Calculated properties

According to DFT-HSE06, tetragonal GePb$_2$C$_2$Sn [I-4m2, #119] has a computed E$_{gap}$ of 0.00 eV.

At the r2SCAN+rVV10 level, UBa2Cs3S6 [C2/m] shows an absolute local spin moment on U including SOC of 1.10 μB and a net spin moment with SOC of 0.93 μB per formula unit.

According to r2SCAN with HSE06 band edges, potassium-site barium ($\mathrm{Ba_{K}}$) in monoclinic K$_6$Si$_2$O$_7$ [P2$_1$/c, #14] (site 4e at 0.29 0.53 0.05, in the growth that favours it most) (remark: further charges may be stable) has an energy of formation for net charge +1 with the electron chemical potential at the VBM of -3.14 eV and an energy of formation for net charge 0 with the electron chemical potential at the VBM of 1.97 eV.

According to r2SCAN+rVV10, monoclinic Ba$_2$SnS$_4$ [P2$_1$/c, #14] has a computed direct band gap with SOC of 2.42 eV.

According to r2SCAN and r2SCAN+rVV10, orthorhombic CsI$_2$Br [Pnma, #62] has a static ε$_r$ of 7.2.

At the an estimate of Ce³⁺'s light (PBEsol ΔSCF and a learned potential's force constants) level, triclinic Li$_2$Ba$_2$Mg$_2$Al$_2$GeSiN$_8$ [P1, #1] shows an estimated Ce³⁺ Stokes shift of 0.19 eV and an estimated FWHM of each of the two Ce³⁺ emission bands at 300 K of 187 meV.

At the DFT-r2SCAN level, the (11-20) face of hexagonal SrCuP [P-6m2, #187] (6.1 Å film) shows a CBM depth below vacuum of 3.02 eV.

According to HSE06 + SOC, the junction between GaSb and AlSb$_{0.6875}$As$_{0.3125}$ on GaSb(001) has an E$_c$(AlSb0.6875As0.3125) - E$_c$(GaSb) of 0.248 eV, an E$_v$(GaSb) - E$_v$(AlSb0.6875As0.3125) of 0.531 eV, a computed energy gap of GaSb of 0.589 eV and a computed energy gap of AlSb0.6875As0.3125 of 1.368 eV.

At the DFT-HSE06 level, oxygen-site carbon ($\mathrm{C_{O}}$) in monoclinic Sb$_2$(SO$_4$)$_3$ [P2$_1$/c, #14] (site 4e at 0.16 0.56 0.4) shows an ε(0/2+) − E$_v$ of 2.56 eV, an E$_c$ − ε(0/2+) of 3.02 eV, an ε(2-/0) − E$_v$ of 2.88 eV and an E$_c$ − ε(2-/0) of 2.70 eV.

At the r2SCAN+rVV10 level, orthorhombic BaZnAs$_2$ [Cmcm, #63] shows an interband contribution to ε$_2$ at 0.5 eV of 22, an interband contribution to ε$_2$ at 0.75 eV of 5.4, an interband contribution to ε$_2$ at 1 eV of 3.2, an interband contribution to ε$_2$ at 1.25 eV of 2.6, an interband contribution to ε$_2$ at 1.5 eV of 2.1 and an interband contribution to ε$_2$ at 2 eV of 5.2.

According to r2SCAN+rVV10, monoclinic Sr$_2$Ca$_3$LaTe$_6$ [C2/m, #12] has a shear modulus μ of 26.0 GPa, a modulus of elasticity in tension of 64.8 GPa, a Poisson's ratio ν of 0.25, a volumetric mass density of 4.93 g/cc, a bulk modulus of 42.7 GPa and a universal elastic anisotropy index of 1.2.

At the r2SCAN with HSE06 band edges level, a bismuth-site vacancy ($\mathrm{V_{Bi}}$) in cubic BiCoSe [P2$_1$3, #198] shows a 0–0 transition energy for electron capture starting from charge state +3 of 0.60 eV.

According to DFT-r2SCAN, monoclinic KTh$_2$(PO$_4$)$_3$ [C2/c, #15] has a V/N of 13.5 Å³ per atom. Measurements on it find a volume of 13.34 Å³/atom (diffraction).

According to Boltzmann equation in the hybrid HSE06, SrPbLa2Ni2Ru2O12 [R3] (temperature: 300) (remark: without scattering by spins) has a HSE06-BTE ⟨κ$_l$⟩ at 300 K of 1.10 W/(m·K), a HSE06-BTE phonon thermal conductivity at 300 K, minimised over all directions of 1.03 W/(m·K) and a ratio of maximum to minimum directional lattice thermal conductivity at 300 K from the Boltzmann transport equation with HSE06 of 1.10.

At the r2SCAN+SOC level, orthorhombic NbMo$_3$ [Immm, #71] shows an electronic DOS in a window of about ±0.4 eV centered on the Fermi energy of 0.497 states/eV per atom.

At the DFT-HSE06 level, tetragonal PtAuNiGa [P4/mmm, #123] (2 + 2 superlattice) (remark: doubtful) shows an electronic DOS in a window of about ±0.4 eV centered on the Fermi energy of 0.426 states/eV per atom.